First-principles data

r2SCAN predicts that B2Co3Ni [Fmm2, no. 42] has a volume of 8.6 Å³/atom.
r2SCAN+rVV10 predicts that BSeF [Amm2] has a volume of 19.2 Å³/atom.
r2SCAN gives BLi2Pt2 [Pbam, no. 55] a volume of 13.5 Å³/atom.
r2SCAN predicts that F7FeNiRb [P4mm, no. 99] has a volume of 14.5 Å³/atom.
r2SCAN+rVV10 predicts that rubidium germanium triiodide [Cc, no. 9] has a volume of 39.2 Å³/atom. Measurements on RbGeI3 (Pm-3m) find a volume of 43.07 Å³/atom (diffraction).
EAM (force field) predicts that CuPt [Pm-3m, no. 221] has a volume of 12.5 Å³/atom.
PBE gives KRhPb3 [Pm-3m] a volume of 32.5 Å³/atom.
PBE gives Bi2ScU [R-3m, no. 166] a volume of 29.8 Å³/atom.
r2SCAN gives HHfNi [P-1, no. 2] a volume of 11.1 Å³/atom.
LDA gives A15 trivanadium silicide a volume of 12.3 Å³/atom. As measured, it has a volume of 13.30 Å³/atom (diffraction).
r2SCAN gives Zr13Co14Pb7Te6 [R3] a volume of 18.8 Å³/atom.
PET-OMAD-S (machine-learned potential) predicts that Mg2AgRh [Fm-3m] has a volume of 15.9 Å³/atom.
PBE gives CsP3Zn4 [P4/mmm, no. 123] a volume of 22.0 Å³/atom. Experimentally, it has a volume of 21.56 Å³/atom (200 K, diffraction).
r2SCAN gives CaS27Zn26 [F-43m, no. 216] a volume of 19.9 Å³/atom.
PBEsol gives CaFeO4Pb2 [Pmmm, no. 47] a volume of 15.3 Å³/atom.
r2SCAN predicts that Be2Pd [Fddd, no. 70] has a volume of 10.3 Å³/atom.
r2SCAN gives Hg3Ge3Si5O17 [P1] a volume of 17.6 Å³/atom.
LDA predicts that KNa2Sb [Fm-3m] (at 6 GPa) has a volume of 22.3 Å³/atom.
r2SCAN+D4 gives alpha-molybdic anhydride [Pnma, no. 62] a volume of 12.6 Å³/atom. Measurements on it find a volume of 12.68 Å³/atom (diffraction).
PBE gives CaF2-type platinum dialuminide a volume of 17.5 Å³/atom. Experimentally, it has a volume of 17.20 Å³/atom (diffraction).
PBE gives BaGa2Ge2 [I4/mmm] a volume of 23.5 Å³/atom.
r2SCAN gives B1 silver monochloride a volume of 21.3 Å³/atom. Measurements on it find a volume of 21.33 Å³/atom (diffraction).
r2SCAN gives Rh5Sn7 [I4mm, no. 107] a volume of 19.7 Å³/atom.
r2SCAN+rVV10 predicts that Ca3Au2Zn2P4 [P-3m1] has a volume of 19.9 Å³/atom.
PET-MAD-S 1.6 (machine-learned potential) gives galena (lead monosulfide) (biaxially strained by +1.2% in the (001) plane) a volume of 27.3 Å³/atom. Experiment gives unstrained PbS (Fm-3m) a volume of 25.98 Å³/atom (200 K, diffraction).
r2SCAN predicts that CaCo2NaO4 [P2/m, no. 10] has a volume of 10.4 Å³/atom.
r2SCAN gives AlCu4F15K4 [P-1, no. 2] a volume of 13.1 Å³/atom.
r2SCAN+rVV10 predicts that AsTeW [R-3m, no. 166] has a volume of 22.4 Å³/atom.
PBE gives As2CoFeHf2 [I-42d, no. 122] a volume of 16.6 Å³/atom.
GFN1-xTB (tight binding) gives cubic boron monoarsenide a volume of 13.1 Å³/atom. In experiments on it, the volume is 13.63 Å³/atom (diffraction).
HSE06 predicts that sodium borofluoride [I4_1/a, no. 88] has a volume of 11.3 Å³/atom. Experimentally, NaBF4 (Cmcm) has a volume of 12.11 Å³/atom (diffraction).
PBEsol predicts that Al3As4Sb [P-43m, no. 215] has a volume of 25.1 Å³/atom.